Calculated properties

Crystal & Space group & Case & expt. & Theory & Result \\
\hline
Cu2PtSc & No. 59 & - & - & DFT-r2SCAN & incompressibility 143 GPa \\
GaInO2 & No. 166 & at 300 K & - & DFT-r2SCAN & wavenumber below which vibrational modes carry 50% of the heat current 88 cm⁻¹; wavenumber below which vibrational modes carry 90% of the heat current 230 cm⁻¹ \\
tetragonal garnet CaGeO3 & - & small electron polaron & - & DFT-r2SCAN & trapping energy 0.09 eV; energy level below the conduction band minimum 1.53 eV; strain energy of the distorted lattice 1.44 eV \\
Bi2Se3 & No. 164 & - & Bi2Se3 (R-3m): bulk modulus = 32.9 GPa (powder, equation-of-state fit) & r²SCAN+rVV10 & incompressibility 33 GPa \\